According to Boltzmann equation in r²SCAN, MgScAlO4 in R3m has an off-diagonal share of the lattice thermal conductivity at room temperature from r2SCAN Boltzmann transport of 1.44 %, a maximum-to-minimum directional phonon thermal conductivity ratio at room temperature from the r²SCAN functional of 1.46, a smallest principal value of the lattice thermal conductivity tensor at room temperature calculated with the r²SCAN functional of 17.93 W/m·K, a mean phonon Γ/ω (r2SCAN, 300 K) of 1.5 % and a Tr(κ_L)/3 at room temperature from DFT (r2SCAN) and the Boltzmann transport equation of 23.46 W/m·K. In experiments on MgScAlO4 (R-3m), the thermal conductivity is 4.2 W/(m K) (295 K, laser flash).